[r2SCAN with HSE06 band edges] orthorhombic ZnSn2O5 (space group Cmcm), Al incorporated on the Zn sublattice (AlZn), under the most favorable growth conditions for the defect (remark: further charges may be stable): ΔH_f (E_F = E_VBM + E_g/2) = -0.94 eV
[r2SCAN meta-GGA] CuZnO2 (space group P3m1), +1% uniaxial strain along [1-100]: density of states within about 0.2 eV of the Fermi energy = 0.676 states/eV per atom, average Fermi velocity = 2.185 10⁵ m/s, strain energy = 0.333 meV/atom, σ_uniaxial (tensile > 0) = 0.964 GPa
[r2SCAN meta-GGA] tetragonal Fe5Co4 (space group I4/mmm): maximum local magnetic moment = 3.03 μB, spontaneous magnetization = 2.44 T, modulus of the electron spin polarization P(E_F) = 40 %, FM stabilisation energy against the most favourable competing order = 208 meV per magnetic atom
[r2SCAN+rVV10 with HSE06 band edges] monoclinic Ba2P2S6 (space group P21/c), interstitial H atom (H(i)): ZPL position for electron capture by a center of charge 0 = 2.47 eV, lattice relaxation energy for electron capture by the 0 charge state = 1.74 eV, PL peak position for radiative electron capture by the 0 charge state = 0.73 eV, photoluminescence linewidth at room temperature for recombination of a conduction-band electron with the defect in charge state 0 = 0.73 eV
[r2SCAN meta-GGA] Sc2Zr (space group C2/m): elongation of the equilibrium crystal shape = 1.02, equilibrium morphology flatness = 1.08, area fraction of the dominant facet family in the Wulff shape = 18.2 %, surface energy weighted by Wulff facet area fractions = 1.40 J/m^2, formation energy E_f of 5 nm NPs = 0.265 eV atom⁻¹, ECS sphericity = 0.95
[DFT-LDA] tetragonal Mg3BN3 (space group P4/mmm): heat of formation = -0.98 eV atom⁻¹
[r2SCAN+rVV10] orthorhombic SrMgN (space group Cmcm): 400–700 nm absorption cross section per volume of a sphere in water in the small-particle limit = 13 μm²/μm³, 700–1350 nm absorption cross section per volume of a sphere in water in the small-particle limit = 30 μm²/μm³
[r2SCAN meta-GGA] hexagonal HoRh3Si2 (space group P6/mmm): shear modulus = 111 GPa, elastic modulus = 280 GPa, Poisson's ratio ν = 0.26, density = 9.31 g/cm³, bulk modulus = 192 GPa, A^U = 0.08
[GGA-PBEsol] cubic BaBiO3 (space group Pm-3m): mean atomic volume = 16.5 A^3/atom [lab value: BaBiO3 (C2/m): volume 16.51 Å³/atom (diffraction)]
[r2SCAN meta-GGA] V12Rh3Ga (space group Pmmm): Bader partial charge averaged over V sites = 0.60 e, Bader partial charge averaged over Rh sites = -2.02 e, Bader partial charge averaged over Ga sites = -1.16 e
[r2SCAN meta-GGA] A-type Ho2O3: K/μ = 2.92, longitudinal wave velocity = 4.97 km s⁻¹, transverse elastic wave velocity v_t = 2.41 km s⁻¹, average speed of sound = 2.71 km s⁻¹, Θ_D = 341 K, κ_ph,min = 0.98 W m⁻¹ K⁻¹ [lab value: Ho2O3 (Mn2O3 type, Ia-3): longitudinal speed of sound 5.139 km/s (polycrystal, 298 K, resonance), transverse speed of sound 2.793 km/s (polycrystal, 298 K, resonance), Debye temperature 376.9 K (polycrystal, 298 K, from elastic constants)]
[r2SCAN meta-GGA] tetragonal Sr2Rh4CuSb3 (space group P-4m2): bulk modulus K = 108 GPa
[r2SCAN meta-GGA] hexagonal Ta4NbVN6 (space group P-6), neutral N vacancy defect (Va(N)), 36-atom simulation cell, with respect to the elemental phases: E_f = 3.39 eV
[r2SCAN meta-GGA] monoclinic CsSmP4O12 (space group P21/c): Bader partial charge averaged over Cs sites = 0.91 e, Bader partial charge averaged over Sm sites = 2.40 e, Bader partial charge averaged over P sites = 3.87 e, Bader partial charge averaged over O sites = -1.57 e
[r2SCAN meta-GGA] AgIrF7 (space group Pnma) (remark: has imaginary modes; without LO-TO splitting): top zone-centre optical mode = 709 cm⁻¹
[r2SCAN meta-GGA] orthorhombic ZrCuGe (space group Pnma): e-ph-limited resistivity at room temperature, minimised over current direction = 23.37 μΩ cm